DFT results

Within DFT (r2SCAN), PbGa$_2$O$_4$ [Ama2] is found to have an atomic volume of 15.2 Å³/atom. Measurements on PbGa2O4 (Ama2) find a volume of 15.07 Å³/atom (diffraction).

Within hybrid DFT (HSE06), BaGeO$_3$ [I4$_1$/a] is found to have an atomic volume of 15.1 Å³/atom.

Within DFT (r2SCAN), eta-AuSn4 [Ccce] (+0.8% biaxial strain in the (010) plane) is found to have a lowest optical phonon frequency at Γ (imaginary shown as negative) of 30.04 cm⁻¹.

Within DFT (r2SCAN), Ac3PtO6 [P2/m] is found to have a number of electrons in occupied 5d states per Pt atom of 7.9, a centre of gravity of the occupied Pt 5d states with respect to the top of the valence band of -2.84 eV, a number of electrons in occupied 6d states per Ac atom of 1.1, a centre of gravity of the occupied Ac 6d states with respect to the top of the valence band of -2.72 eV, a number of electrons in occupied 5f states per Ac atom of 0.4 and a centre of gravity of the occupied Ac 5f states with respect to the top of the valence band of -2.13 eV.

Within r2SCAN+U, MnAlW$_2$O$_8$ [P$\bar{1}$] is found to have an average Mn Bader charge of 1.62 e, an average Al Bader charge of 2.60 e, an average W Bader charge of 3.02 e and an average O Bader charge of -1.28 e.

Sr$_8$AgGa$_2$ [C2/m] was studied in DFT (r2SCAN), where its elastic constant C$_{44}$ equals 16.0 GPa, its elastic constant C$_{55}$ equals 6.8 GPa, its elastic constant C$_{66}$ equals 17.0 GPa, its elastic constant C$_{15}$ equals -3.4 GPa, its elastic constant C$_{25}$ equals -0.1 GPa and its elastic constant C$_{35}$ equals -2.4 GPa.

Within DFT (r2SCAN), a self-trapped electron in Ga(IO$_3$)$_3$ [P6$_3$] is found to have a self-trapping energy of 0.92 eV, a trap level below the conduction band edge of 2.51 eV and a lattice distortion energy of 1.59 eV.

Within DFT (r2SCAN), Ti$_4$W$_2$Ge$_5$ [Ibam] is found to have a maximum ρλ over the transport axes of 37.8 ×10⁻¹⁶ Ω m².